{"formula": "Mo4Cu", "sg": "P-1", "xc": "HISS", "atomic volume [Å³/atom]": 14.8}
{"formula": "Zn2Al", "sg": "I4/mmm", "xc": "PBEsol", "atomic volume [Å³/atom]": 15.5}
{"formula": "Sr2Pd3GaAl4", "sg": "P-4m2", "xc": "r2SCAN", "atomic volume [Å³/atom]": 20.3}
{"formula": "inverse spinel cobalt gallate", "sg": "Imma", "xc": "r2SCAN+U", "atomic volume [Å³/atom]": 10.3}
{"formula": "Cu8Ge", "sg": "I4/mmm", "xc": "PBEsol", "atomic volume [Å³/atom]": 11.8}
{"formula": "Li8Rh4O11", "sg": "P1", "xc": "r2SCAN", "atomic volume [Å³/atom]": 9.2}
{"formula": "Co4NiPtGa6", "sg": "I4/mmm", "case": "at 15 GPa", "xc": "HISS", "atomic volume [Å³/atom]": 11.2}
{"formula": "Ca2PdPt4Sb3", "sg": "P-4m2", "xc": "r2SCAN", "atomic volume [Å³/atom]": 21.4}
{"formula": "cubic tantalum carbide", "case": "-1.5% axial strain in the [111] direction", "xc": "HSE06", "atomic volume [Å³/atom]": 10.9, "experimental value": "unstrained TaC (Fm-3m): volume 11.04 Å³/atom (diffraction)"}
{"formula": "Li2PdC2", "sg": "P-3m1", "xc": "HSE06", "atomic volume [Å³/atom]": 13.2}
{"formula": "Hf4N3", "sg": "R-3m", "xc": "r2SCAN", "atomic volume [Å³/atom]": 13.2}
{"formula": "Ba2AlNbO6", "sg": "Fm-3m", "xc": "optPBE-vdW", "atomic volume [Å³/atom]": 13.0}
{"formula": "C5H5FBrN", "sg": "P21/m", "xc": "HSE06+D3", "atomic volume [Å³/atom]": 12.5}
{"formula": "K2NaAsO4", "sg": "P21/m", "xc": "r2SCAN", "atomic volume [Å³/atom]": 16.3}
{"formula": "NiV2S6", "sg": "C2/m", "xc": "r2SCAN+rVV10", "atomic volume [Å³/atom]": 17.1}
{"formula": "HfTiN", "sg": "P4/nmm", "xc": "OFR2", "atomic volume [Å³/atom]": 13.5}
{"formula": "Sc2Ti3TaN6", "sg": "C2/m", "xc": "r2SCAN", "atomic volume [Å³/atom]": 10.2}
{"formula": "Na2LiTlBr4", "sg": "Cmcm", "xc": "r2SCAN+rVV10", "atomic volume [Å³/atom]": 27.5}
{"formula": "PdPt7Si4", "sg": "I-42m", "xc": "MACE-MPA-0 (machine-learned potential)", "atomic volume [Å³/atom]": 15.6}
{"formula": "Cu2Mg3Cl8", "sg": "C2/m", "xc": "r2SCAN+rVV10", "atomic volume [Å³/atom]": 20.9}
{"formula": "Mn2NiRh5B2", "sg": "P4/mbm", "xc": "r2SCAN", "atomic volume [Å³/atom]": 12.3}
{"formula": "BaCu8Mg2V6O26", "sg": "Pm", "xc": "r2SCAN+U", "atomic volume [Å³/atom]": 12.3}
{"formula": "LaGaOSe2", "sg": "Pbcm", "xc": "HSE06", "atomic volume [Å³/atom]": 20.3}
{"formula": "PaFeSi2", "sg": "Pnma", "xc": "r2SCAN", "atomic volume [Å³/atom]": 16.1}